Computed values

| Formula | Symmetry | System | Functional | Remark | Result | observed |
|---|---|---|---|---|---|---|
| B2 rubidium bromide | - | - | rev-vdW-DF2 | - | theoretical band gap Eg 4.0 eV | RbBr (Fm-3m): band gap = 7.2 eV |
| BaEuCd₂ | Fm-3m | - | DFT (PBE) | - | maximum on-site magnetic moment 6.94 μB; magnetization 0.00 T; magnitude of the spin polarization at the Fermi level 0.0 %; ferromagnetic stabilization energy relative to the lowest competing magnetic order -15 meV per magnetic atom | - |
| Li2AgAl | F-43m | - | WC | - | theoretical band gap Eg 0.0 eV | - |
| Li₂Co₃Mn₅Se₁₀ | C222 | - | r2SCAN meta-GGA | - | maximum on-site magnetic moment 4.13 μB; magnetization 0.35 T; magnitude of the spin polarization at the Fermi level 100 %; ferromagnetic stabilization energy relative to the lowest competing magnetic order -130 meV per magnetic atom | - |
| BiThO₃(IO₃) | P2₁/c | - | HSE06 hybrid DFT | - | theoretical Eg^dir 4.18 eV; theoretical E_gap with SO coupling 3.33 eV | - |
| AlRhCu₆ | P-6m2 | - | MACE-MPA-0 (machine-learned potential) | - | lowest optical-branch frequency at the BZ center (negative for an imaginary mode) 86.03 cm⁻¹ | - |
| RbCo2F7 | I41/amd | - | r2SCAN meta-GGA | - | D_calc 4.05 g/cm³; formation energy with respect to competing phases 23 meV per atom; cohesive energy of the solid 4.00 eV/atom | - |
| WVS4 | C2/m | sheet, 1 layer | r2SCAN+D3(BJ)-ATM | - | cleaving energy 0.4 J m-2 | - |
| Cr₂PtAu | Pmmm | - | DFT (PBE) | - | D_calc 13.62 g/cm³; formation energy with respect to competing phases 45 meV per atom; cohesive energy of the solid 4.33 eV/atom; DOS at EF 0.79 per eV per atom | - |
| Tl₂AgMoF₆ | Fm-3m | - | r2SCAN+U | - | theoretical Eg^dir 2.20 eV | - |
| TiAgAl₂ | I-4m2 | - | EAM (force field) | - | K0 82 GPa | - |
| NiCo₂MnO₆ | R3 | - | r2SCAN+U | - | D_calc 6.03 g/cm³; formation energy with respect to competing phases 54 meV per atom | - |
| Na₃Tb(BO₃)₂ | P2₁2₁2₁ | - | r2SCAN meta-GGA | 4f moments left out | total magnetic moment per atom 0.0 μ_B/atom | - |
| RbAsH₂ | Amm2 | - | r2SCAN meta-GGA | - | D_calc 3.10 g/cm³; formation energy with respect to competing phases 13 meV per atom; cohesive energy of the solid 2.36 eV/atom | - |
| TaWTe | P4/nmm | - | DFT (PBE) | - | D_calc 12.67 g/cm³; formation energy with respect to competing phases 197 meV per atom; cohesive energy of the solid 6.36 eV/atom; DOS at EF 0.53 per eV per atom | - |
| Cs₂NiO₂ | I4/mmm | - | r2SCAN meta-GGA | - | V/N 26 Å³/atom | - |
| PrBiO₃ | Pnma | - | r2SCAN, of the electrons alone, at long wavelengths | - | index of refraction 2.216; refractive index anisotropy (Δn) 0.072 | - |
| Al₂AsSb | P-4m2 | -1% (001) biaxial strain | DFT (PBEsol) | - | lowest optical-branch frequency at the BZ center (negative for an imaginary mode) 72.87 cm⁻¹ | - |
| α-trilithium antimonide | - | - | r2SCAN meta-GGA | - | V/N 20 Å³/atom | volume = 19.88 Å³/atom (diffraction) |
| B2PSb | R3m | +3% biaxial strain in the (0001) plane | rev-vdW-DF2 | - | lowest optical-branch frequency at the BZ center (negative for an imaginary mode) 149.1 cm⁻¹ | - |
| zinc silicon nitride | R3m | - | PBE+D3(BJ) | - | lowest optical-branch frequency at the BZ center (negative for an imaginary mode) 163.1 cm⁻¹ | - |
| NaZnAs | P4/nmm | - | DFT (PBEsol) | - | K0 43 GPa | - |
| GaS | R-3m | sheet, 1 layer | SevenNet-l3i5+D3(BJ) (machine-learned potential) | - | cleaving energy 0.3 J m-2 | - |
| NaZn₄Bi₃ | R-3m | - | r2SCAN meta-GGA | - | D_calc 7.15 g/cm³; formation energy with respect to competing phases 106 meV per atom; cohesive energy of the solid 1.74 eV/atom; DOS at EF 0.14 per eV per atom | - |
| CePt₃Al₂ | P6/mmm | - | DFT (PBE) | - | D_calc 11.87 g/cm³; formation energy with respect to competing phases 27 meV per atom; cohesive energy of the solid 5.68 eV/atom; DOS at EF 1.25 per eV per atom | - |
| rutile stannic oxide | P4₂/mnm | +1.5% (001) biaxial strain | DFT (PBEsol) | - | directionally averaged hole effective mass (harmonic mean) 1.430 m0; strain-induced change in total energy 4.513 meV per atom; average in-plane normal stress (+ tensile, − compressive) 4.089 GPa | - |
| MnO | P63/mmc | - | PBE+U | - | D_calc 5.12 g/cm³ | MnO (manganosite, Fm-3m): density = 5.44 g/cm³ |
| rubidium dihydrogen phosphite | P1 | - | DD-r2SCANH with spin-orbit coupling | - | theoretical band gap Eg 10.2 eV | - |
| perovskite BaZrS3 | Pnma | +3% biaxial strain in the (100) plane | DFT (PBEsol) | doubtful | low-frequency dielectric constant 39 | unstrained BaZrS3 (distorted perovskite (GdFeO3 type), Pnma): static permittivity = 80 (single crystal, impedance spectroscopy) |
| Sc₃Sn₇ | Cmmm | - | r2SCAN meta-GGA | - | V/N 24 Å³/atom | - |
| YAs | Fm-3m | on the lattice of YSb | DFT (PBE) | - | theoretical band gap Eg 0.0 eV | - |
| Cs₂InAlF₆ | Fm-3m | - | r2SCAN meta-GGA | - | ΔEf -3.2 eV/atom | - |